Compound, Symmetry, Case, lab value, Theory, Remark, Magnetic moment [μB per atom]
NbV2Sb, "P42/mmc, tetragonal", -, -, r2SCAN meta-GGA, -, 0.00
Sc2InSe, "R3m, rhombohedral", -, -, r2SCAN meta-GGA, -, 0.03
indium oxide, "C2/m, monoclinic", -, -, r2SCAN meta-GGA, -, 0.00
TlCuPO4, C2/c, -, -, r²SCAN+U, -, 0.00
MgGa2GeO6, R-3m, -, -, r2SCAN meta-GGA, -, 0.00
Cu2NiGe, "Pmmn, orthorhombic", -, -, r2SCAN meta-GGA, -, 0.00
KSrIrWO6, F-43m, -, -, GGA-PBEsol, -, 0.00
MnPd, P4/mmm, -, -, rVV10, not the ground state; doubtful: it relaxed to a cell whose proportions differ from the given one's by over 8%, 2.21
Sr2FeN2, P-1, -, -, r2SCAN meta-GGA, -, 0.08
Mn2Mo3O8, P63mc, -, -, PBE+U, it relaxed far from the starting structure; in its own antiferromagnetic order, 0.00
LiSrPu2N4, "Cmcm, orthorhombic", -, -, r2SCAN meta-GGA, -, 0.00
Rb2TlGaSn4, "Cc, monoclinic", -, -, r2SCAN meta-GGA, -, 0.00
AgCrPuO6, P-31c, -, -, r²SCAN+U, -, 0.33
YSc2Rh, "Cmcm, orthorhombic", -, -, r2SCAN meta-GGA, -, 0.23
HfFe2Ni3, "Imm2, orthorhombic", -, -, DFT-LDA, -, 0.88
Li2FeO3, "Cmc21, orthorhombic", -, -, r²SCAN+U, -, 0.00
Y2MoO5, "Pnma, orthorhombic", -, -, r²SCAN+U, -, 0.25
Fe13Ge3, Pm-3m, +1.5% uniaxial strain along [110], -, mBEEF, -, 2.07
Lu2CuO4, "I4/mmm, tetragonal", -, -, r²SCAN+U, -, 0.00
TiNi2Pt2, P2/m, 1 + 1 superlattice, -, GGA-PBEsol, -, 0.13
C15 HfFe2, Fd-3m, -, net moment 1.12 μB/atom (at 4.2 K), r2SCAN meta-GGA, -, 1.23
KCuTe, "P63/mmc, hexagonal", -, -, HSE06 hybrid DFT, -, 0.00
Sr2RhSe3F, P21/m, -, -, r2SCAN meta-GGA, -, 0.00
Y3CoSi4, "P-62c, hexagonal", -, -, r2SCAN meta-GGA, the magnetic order is undecided, 0.03